DFT results

In the lab, C14H8ClNO2 (P212121) at ambient pressure shows a volume of 10.99 Å³/atom (294 K, diffraction).
Task: estimate the r²SCAN+D4 result for C14H8ClNO2 (space group P2_12_12_1) (under an applied pressure of 1.5 GPa).
Answer: atomic volume 9 Å3/atom